compound, space group, case, method, remark, theoretical bandgap energy [eV], lab value
C19H16N2O2, P-1, -, hybrid DFT (HSE06), -, 3.48, -
NaCaTaO4, Cmcm, -, hybrid DFT (HSE06), -, 5.60, -
PdTe, R-3m, -, hybrid DFT (HSE06), -, 0.00, "PdTe (P63/mmc): band gap = 0 eV (a metal, no gap)"
La3Ni4In2, C2/m, -, DFT (r2SCAN), -, 0.00, -
PbZn15Ti16O48, R3, -, r2SCANh, -, 2.89, -
Mn3N2, I4/mmm, -, r2SCAN+SOC, not the ground state, 0.00, -
Na4Pd3PaO8, C2/m, -, DFT (r2SCAN), -, 0.00, -
Ba6RhSe2Br3, C2/m, -, r2SCAN+rVV10, -, 0.00, -
Bi4As2Se3, P-3m1, -, hybrid DFT (HSE06), -, 0.00, -
N-niobium pentoxide, -, -, hybrid DFT (HSE06), -, 3.19, Nb2O5 (U3O8 type): band gap = 3.3 eV
colquiriite-type LiSAF, -, -, DFT (PBEsol), -, 7.43, optical gap = 10.4 eV (optical absorption edge)
Ta5Ru6Pt, Immm, "(001) surface, 6.3-Å-thick slab", hybrid DFT (HSE06), -, 0.00, -
InGeTe, R-3m, -, rVV10, -, 0.00, -
KNb3O8, P21/m, -, hybrid DFT (HSE06), -, 4.19, "KNb3O8 (Cmcm): optical gap = 3.7 eV (at an unstated temperature, on a powder)"
Y2SSeH2, P-3m1, "(11-20) surface, 9.4-Å-thick slab", r2SCAN+rVV10, -, 2.35, -
Mo3Ir, Pm-3n, +2% uniaxial strain parallel to [111], hybrid DFT (HSE06), -, 0.00, "unstrained Mo3Ir (Pm-3n): band gap = 0 eV (a metal, no gap)"
La2NiO4, I4/mmm, -, PBEsol+DMFT, -, 0.84, band gap = 4.0 eV (K2NiF4 type)
BaSi6ON8, Imm2, -, hybrid DFT (HSE06), -, 5.62, -
InGa2AlAs4, P-42m, -, HSE12, -, 1.55, -
Tl3PrNd2Se6, C2/m, -, hybrid DFT (HSE06), 4f levels left out, 1.65, -
Li2CaTiO4, I-42m, -, hybrid DFT (HSE06), -, 6.25, -
K3MoO3F3, R3, -, PBE0-1/3, -, 7.15, -
KBaBiPoO6, P2_1/m, -, DFT (r2SCAN), -, 0.00, -
LaCuAl3, I4mm, on the lattice of LaAuAl3, SOGGA, -, 0.00, -